Calculated properties

Task: estimate the PBEsol+D3(BJ) result for tetragonal SrGe₃Si [#107].
Answer: calculated band-gap energy 0.00 eV

Task: estimate the OFR2 result for monoclinic Sr₂MgTeO₆ [#12].
Answer: calculated E_g (direct) 2.808 eV

Q: What does a calculation of effective masses (r2SCAN on HSE06's structure, without spin-orbit coupling) give for monoclinic TaNbO₄ [#4]?
A: The separation ΔE between the top valence band and the next lower band at the hole band edge is 0.46 eV.

Task: estimate the r2SCAN result for hexagonal Sr₅V₃O₁₃ [#176].
Answer: theoretical density 4.07 g/cm^3, signed distance to the hull of all other phases (positive above) 20 meV atom⁻¹ and cohesive energy per atom 5.89 eV per atom

Q: What does PBEsol give for Mn at the Hf position (14-fold site) in orthorhombic Hf₃GaC [#63] (8.33% Mn doping) (remark: doubtful)?
A: The density of electronic states g(E) within roughly 0.4 eV on either side of the Fermi level is 0.626 states/eV per atom, the total magnetization of the cell is 2.297 μB and the largest atomic spin magnetic moment is 2.376 μB.

Q: What does LAK give for YNiInSi2 [I-4m2]?
A: The ΔE_f is -0.30 eV per atom.

Q: What does r2SCAN give for trigonal Pb₆GeSi₅ [#156]?
A: The theoretical density is 6.723 g/cm^3, the mean nearest-neighbor separation is 2.599 Å, the cell length a is 4.311 Å, the cell parameter along the c axis is 22.35 Å and the mean Pb-site bond distance (CN = 4) is 2.806 Å.

Q: What does HSE06 give for tetragonal Pb₂ZnF₆ [#138]?
A: The calculated band-gap energy is 5.88 eV.

Task: estimate the r2SCAN+rVV10 result for MoO3-II [P21/m].
Answer: average linear thermal expansion coefficient at room temperature 16.1 10⁻⁶/K, average Gruneisen parameter at room temperature 0.75, (∂P/∂T)_V at room temperature 1.8 MPa/K, zero-point volume expansion 0.67 % of volume, mean atomic volume V_at (T = 300 K) 12.56 Å³ per atom and mass density at room temperature 4.76 g/cm^3
Experimentally, MoO3 (Pnma) has a volume of 12.69 Å³/atom (diffraction). Experimentally, MoO3 (rhombic, Pnma) has a density of 4.7 g/cm³.

Q: What does HSE06 give for monoclinic AgPO₄ [#15]?
A: The ion-clamped dielectric constant is 4.46, the RI is 2.11, the birefringence Δn is 0.333, the electronic zero-frequency reflectivity R(0) is 0.128 and the electronic polarizability is 10.5 Å³ per formula unit.

Q: What does r2SCAN give for orthorhombic La₂CrN₄ [#62]?
A: The energy above the convex hull is 0.0 meV atom⁻¹, the cohesive energy per atom is 5.71 eV per atom and the theoretical density is 6.28 g/cm^3.

Task: estimate the HSE06 result for monoclinic Y₂In₃UTe₆ [#12].
Answer: calculated min. direct gap 0.38 eV

Q: What does PBEsol give for NaNiO2 [P21/c] (+1.5% shear strain between [100] and [010])?
A: The density of electronic states g(E) within roughly 0.2 eV on either side of the Fermi level is 0.198 states/eV per atom, the DOS spin polarization near E_F is 94.75 %, the largest atomic spin magnetic moment is 0.721 μB, the strain energy E_s is 0.376 meV atom⁻¹ and the τ is 0.823 GPa.
Experiment gives unstrained NaNiO2 (monoclinic Jahn-Teller distorted layered structure, C2/m) an ordered moment of 1 μB (powder, for Ni, neutron diffraction).

Q: What does DSH give for triclinic C₇H₆FN₃O₄S₂ [#1]?
A: The calculated E_g (direct) is 6.541 eV.

Task: estimate the r2SCAN+rVV10 result for monoclinic MgBrCl [#12].
Answer: effective mass of electrons 0.34 m_e

Q: What does rSCAN give for trigonal Ba₃HfMn₂O₉ [#156] (remark: doubtful)?
A: The effective mass of electrons is 0.59 m_e.

Task: estimate the optB86b-vdW result for hexagonal VRu₇ [#187] (remark: doubtful: it includes the strain energy of another functional's geometry).
Answer: ΔE_f -0.07 eV per atom

Q: What does HSE06 give for Cd2Si2PSbAs2 [C2]?
A: The ΔE_f is -0.15 eV per atom.

Task: estimate the HSE06 with spin–orbit coupling result for electrons in Zn4TeSe3 [R3m].
Answer: Seebeck coefficient at room temperature and a carrier concentration of 1e+18 cm⁻³ -242 μV/K, Seebeck coefficient at room temperature and a carrier concentration of 1e+19 cm⁻³ -87 μV/K and Seebeck coefficient at room temperature and a carrier concentration of 1e+20 cm⁻³ -23 μV/K

Q: What does r2SCAN give for tetragonal GdBi₂O₄Cl [#123]?
A: The effective mass of electrons is 0.30 m_e.

Q: What does HSE06 give for tetragonal GaGeMoO₆ [#102]?
A: The max abs(m) in Mo atomic spheres is 0.54 μB.

Task: estimate the r2SCAN with HSE06 band edges result for an Al-site vacancy in rhombohedral ZnAl₁₀O₁₆ [#160] (3a site at x = 0, y = 0, z = 0.62, growth conditions giving the lowest defect formation energy).
Answer: midgap formation energy 1.18 eV

Task: estimate the r2SCAN+rVV10 result for monoclinic K₃GdP₂S₈ [#4].
Answer: energy above the convex hull 0.0 meV atom⁻¹, cohesive energy per atom 4.01 eV per atom and theoretical density 2.81 g/cm^3

Q: What does r2SCAN give for Li at the Mg position in cubic Ba₃MgO [#221] (1 of 8 replaced)?
A: The cell length a is 5.594 Å, the average distance from the dopant site to its 12 nearest neighbors is 3.977 Å and the ΔV_atom/V_atom is 0.240 %.